First-principles data

When LiMgPtAuSb2 (space group Pmm2) is calculated with r2SCAN+rVV10, the Ep,mid/Ep,max of the three principal plasma energies is 0.93, the solar absorption efficiency of a flat surface is 39 %, the daylight transmittance at a film thickness of 10 nm is 69 %, the localized surface plasmon resonance quality factor −ε1/ε2 at 633 nm is 1.17, the R(633 nm) is 62 % and the reflectivity difference ΔR between polarisations at λ = 633 nm is 4 points. When a largely disordered Au3Pb/ZrO2 stack, interfacial oxygen 7 nm⁻² is calculated with DFT (r2SCAN) (remark: a learned potential made the glass; this method failed its lab check), the effective workfunction Φ_eff is 5.645 eV. When EuRh(PO4)2 (space group C2/m) is calculated with DFT (r2SCAN), the transport spin polarization is -84 %. We ran r2SCAN+U on CeH2CP2O6 (space group C2/m) (evaluated at temperature T = 600 K) and found that its lattice contribution to the b-axis thermal conductivity is 2.5 W/m-K and its lattice part of the thermal conductivity along c is 2.5 W/m-K. We ran DFT (r2SCAN) on a neutral vacant O site (Va_O) in Gd6MoO12 (space group R-3) (18f position, fractional coordinates 0.04, 0.18, 0.89, oxygen-rich environment) and found that its E_form is 4.6 eV. We ran DFT (r2SCAN) on Nb10Si7 (space group P-31m) and found that its worst-axis ρ0λ is 23.2 ×10⁻¹⁶ Ω m². We ran r2SCANh on monoclinic Rb2MoO4 and found that its magnetic moment per atom is 0.0 μB per atom. When AuZnGa2 (space group P2_1/m) is calculated with DFT (r2SCAN), the bare intraband plasma frequency ħω_p is 6.25 eV, the minimum unscreened ħω_p over polarizations is 5.71 eV, the lowest plasmon energy ħω_pl is 13.89 eV, the localized surface plasmon resonance quality factor −ε1/ε2 at 633 nm is 0.33, the opaque-surface solar absorptance α_sol is 28 % and the T_vis of a 10 nm film is 10 %. When Ba2RhIr (space group R3m) is calculated with r2SCAN+rVV10, the density of states at the Fermi level with spin-orbit coupling is 0.81 per eV per atom. We ran hybrid DFT (HSE06) on Eu5O4(SeO3)2Br3 (space group C2/m) and found that its calculated band-gap energy is 2.2 eV. When Sc4Pt2Cu (space group R-3m) is calculated with DFT (r2SCAN) (remark: metallic, and in good metals electrons carry most of the heat), the ratio of bulk modulus to shear modulus is 3.23, the longitudinal speed of sound is 4.49 km/s, the transverse elastic wave velocity vt is 2.10 km/s, the Debye-averaged speed of sound is 2.36 km/s, the Debye temperature (ΘD) is 262 K and the minimum phonon thermal conductivity is 0.67 W/m-K. When La6YS8 (space group Fm-3m) is calculated with r2SCAN+rVV10, the enthalpy of formation is -2.5 eV per atom. We ran r2SCAN+SOC on electrons in Nb2O5 (space group P2_1/m) and found that its Seebeck coefficient (1e+18 cm⁻³ doping, 900 K) is -730 μV/K, its Seebeck coefficient (1e+19 cm⁻³ doping, 900 K) is -532 μV/K, its Seebeck coefficient (1e+20 cm⁻³ doping, 900 K) is -334 μV/K and its Seebeck coefficient (1e+21 cm⁻³ doping, 900 K) is -141 μV/K. We ran r2SCAN+U on Fe2GeO4 (space group Fd-3m) and found that its shear modulus is 65 GPa and its modulus of elasticity in tension is 174 GPa. We ran hybrid DFT (HSE06) on K3Cu2MgF9 (space group P4/nbm) and found that its calculated direct band gap is 4.37 eV. We ran hybrid DFT (HSE06) on FeSi (space group Pm-3m) (-1.5% uniaxial strain along [001]) and found that its mean atomic volume is 10 Å3/atom. When SrPbMnS4 (space group Fdd2) is calculated with r2SCAN+U, the magnetic moment per atom is 0.0 μB per atom. We ran DFT (r2SCAN) on Rb2CaV2O7 (space group P2_1/c) and found that its V–O nearest-neighbor distance is 1.67 Å, its Ca–O nearest-neighbor distance is 2.32 Å and its Rb–O nearest-neighbor distance is 2.95 Å. When metacinnabar (HgS) is calculated with PET-OMAD-S+D3(BJ) (machine-learned potential) (remark: without LO-TO splitting), the highest Γ-point phonon frequency is 183 cm^-1. Experimentally, HgS (F-43m) has a highest zone-centre phonon of 177 cm⁻¹ (film, optical spectra). We ran hybrid DFT (HSE06) on α-MgH2 (space group P42/mnm) (on the r2SCAN structure) and found that its calculated band-gap energy is 4.8 eV. We ran DFT (PBEsol) on ZrAu2Ga (space group Fm-3m) (remark: doubtful) and found that its ⟨vF⟩ is 7.358 10⁵ m/s. When ScZr4Te8 (space group R-3m) is calculated with r2SCAN+rVV10, the Fermi-level DOS projected onto Sc 3d orbitals (per eV per Sc atom) is 0.54, the Fermi-level DOS projected onto Zr 4d orbitals (per eV per Zr atom) is 1.08, the Fermi-level DOS projected onto Te 5s orbitals (per eV per Te atom) is 0.006 and the Fermi-level DOS projected onto Te 5p orbitals (per eV per Te atom) is 0.11. We ran r2SCAN+SOC on Fr2YAgCl6 (space group Fm-3m) and found that its SOC-induced valence-band spin splitting is 0.00 meV, its k-linear spin-splitting coefficient of the valence band is 0.00 eV Å, its spin splitting ΔCB is 0.00 meV and its conduction-band spin-splitting constant α is 0.00 eV Å. When ordered PdNiAs0.5P0.5 (space group P4mm) is calculated with hybrid DFT (HSE06), the mean density of states in a window of roughly ±0.4 eV centred on EF is 0.479 states/eV per atom.